Computed values

[r2SCAN meta-GGA] AlHfRu (No. 189): ΔH_f = -0.67 eV per atom
[HSE06 hybrid DFT] PdRu (P-6m2), 1 + 1 superlattice: volume per atom = 13.9 A^3/atom
[r2SCAN+rVV10] Se₅Sn₂Sr (No. 56): magnetic moment = 0.00 μB per atom
[r2SCAN with HSE06 band edges] Ca₂O₇Ta₂ (No. 12), v(O), 4i site at (0.43, 0, 0.71): PL FWHM (300 K, electron capture, initial charge +2) = 0.77 eV
[r2SCAN meta-GGA] MnRhGa2 (P4/mmm): electric field gradient V_zz at Ga = -4.31 ×10²¹ V/m², asymmetry parameter of the electric field gradient at Ga = 0.11, magnitude of the Ga quadrupole coupling constant = 17.8 MHz, highest pure quadrupole resonance frequency of gallium = 8.92 MHz
[r2SCAN+rVV10 shifted to the HSE06 gap] Cl₆K₃Tl (No. 14): optical absorption edge at 1 μm⁻¹ (direct transitions only) = 4.06 eV, calculated optical absorption onset relative to E_g = 0.11 eV, optical absorption edge at 10 μm⁻¹ (direct transitions only) = 4.17 eV, direct-transition absorption coefficient α(589 nm) = 0.00 per μm, limiting efficiency of a 0.5-micrometre-thick solar cell based on the direct absorption spectrum = 0.0 %
[r2SCAN+rVV10 with HSE06 band edges] 3R-MoSe₂ (No. 160), v(Se), 3a site at (0, 0, 0.42): zero-phonon transition energy for hole capture by the q = -1 defect = 0.86 eV, relaxation energy for hole capture in charge state -1 = 0.08 eV, average vibrational quantum for hole capture by a center of charge -1 = 22 meV, HR factor S, lower limit (h⁺ capture, charge state -1) = 3.9, classical energy barrier for hole capture by multiphonon emission at charge -1 = 1.77 eV, peak photon energy emitted if hole capture by the -1 charge state is radiative = 0.77 eV
[DFT-LDA] IrLiS₂ (No. 164): minimum optical phonon frequency ω_min at the Γ point (imaginary modes negative) = 171.7 cm-1
[an estimate of Ce³⁺'s light (PBEsol ΔSCF and a learned potential's force constants, scaled to measurement)] C₂GdKO₆ (No. 15): estimated photon energy of 5d → 4f emission from trivalent cerium = 3.12 eV
[r2SCAN meta-GGA] ScPdZn (Cmcm), Pd and Zn on each other's sites, charge: 0: site-exchange energy for two neighboring atoms = 0.74 eV
[r2SCAN meta-GGA] LaAg2F6 (C2/m): electron occupation of the 2p subshell per fluorine atom = 5.6, fluorine 2p band centre (filled states only, Fermi level at zero) = -3.98 eV
[r2SCAN meta-GGA] TiTaAu (P4/nmm): DOS(E_F) (with SOC) = 0.86 per eV per atom
[r2SCAN meta-GGA] B₂S₄Sr (No. 66): bulk elastic modulus = 48 GPa
[r2SCAN+rVV10] γ′-Cu₃Al (001) with a cubic ZrRh₃ (110) overlayer: work of separation = 3.82 J m-2, shortest nearest-neighbor distance across the interface = 2.32 angstrom, contact potential difference Φ(ZrRh₃) − Φ(Cu₃Al) = -0.01 eV
[G0W0+BSE] AgLiO₄W (No. 82), fixed NaLiWO₄ cell: binding energy E_bind of the lowest momentum-direct exciton = 1.583 eV, energy of the first bright exciton = 4.137 eV, BSE refractive index at 589 nm = 1.828
[r2SCAN+rVV10 with HSE06 band edges] Cs₃PmPr₂S₆ (No. 12), Pm(Pr), under the most favorable growth conditions for the defect: E_form at the VBM (q = +2) = -0.12 eV, E_form at the VBM (q = +1) = -0.12 eV, E_form at the VBM (q = 0) = 0.00 eV